When InAl3Sb4 (I-42m) (+1% biaxial strain in the (100) plane) is calculated with r²SCAN, the static ε<sub>r</sub> is 13.

We ran GGA-PBEsol on BeMg3SeTeS2 (Cm) (-0.8% uniaxial strain along [010]) and found that its static ε<sub>r</sub> is 8.

When ScTaO4 (P21/c) is calculated with r²SCAN, the static ε<sub>r</sub> is 64.

We ran r2SCAN and r2SCAN+rVV10 on rhombohedral BiScSe<sub>3</sub> (R3m) and found that its static ε<sub>r</sub> is 29.

When double perovskite LiLa<sub>2</sub>SbO<sub>6</sub> is calculated with HSE, the static ε<sub>r</sub> is 21.

When CaIrO3-type magnesium metagermanate (+1% biaxial strain in the (100) plane) is calculated with r²SCAN, the static ε<sub>r</sub> is 27. When unstrained MgGeO3 (Pbca) is measured, the static permittivity is 6.8 (polycrystal, microwave dielectric measurement).

We ran GGA-PBEsol on SrCa2O3 (P-3m1) (at 12 GPa) and found that its static ε<sub>r</sub> is 13.

We ran GGA-PBEsol on monoclinic ZnCdSn<sub>3</sub>O<sub>8</sub> (Cm) (+1.5% uniaxial strain along [010]) (remark: doubtful) and found that its static ε<sub>r</sub> is 12.

We ran r²SCAN on LiZnPO4 (I-4) (+1% uniaxial strain along [100], other dimensions held) and found that its static ε<sub>r</sub> is 6.

When orthorhombic Ba<sub>2</sub>ZnSb<sub>2</sub> (Ibam) is calculated with r2SCAN and r2SCAN+rVV10, the static ε<sub>r</sub> is 19.

When tetragonal ordered Mg<sub>0.5</sub>Zn<sub>0.5</sub>O (I-42d) is calculated with r²SCAN, the static ε<sub>r</sub> is 7.

When chalcopyrite AIS (I-42d) is calculated with r2SCANh, the static ε<sub>r</sub> is 9.